Calculated properties

formula  symmetry  case  theory  volume per atom [Å³ per atom]  experimental value
CuLiBr2  #122  -  r²SCAN  24  -
Pt2MnSe6  #12  FM state  rev-vdW-DF2  22  -
NiMoNbTa  #216  -  r²SCAN  16  -
titanium disulfide  #205  -  LDA  17  TiS2 (C2/m): volume = 39.12 Å³/atom (diffraction)
CuSrF4  #140  -  r2SCAN+U  14  volume = 14.16 Å³/atom (diffraction)
Mg8Rh2Ag  Cmmm  -  r²SCAN  19  -
TiSrBr6  #166  -  PET-MAD-S 1.6 (machine-learned potential)  40  -
TiHf2Mg3N6  #12  -  r²SCAN  11  -
Er2H2I3Cl  #156  -  r2SCAN+rVV10  24  -
Al5Ca3  #63  -  r²SCAN  24  -
ScMgCo4B4  P21/m  -  r²SCAN  10  -
Ir6RhTi5  #71  -  r²SCAN  15  -
InAu2LaO4  #13  -  r²SCAN  16  -
ZnBr2  I41/acd  -  r2SCAN+rVV10  29  volume = 29.42 Å³/atom (diffraction)
AgLaCs2I6  #164  -  HSE06  47  -
In4NPAs2  #156  -  GFN1-xTB (tight binding)  25  -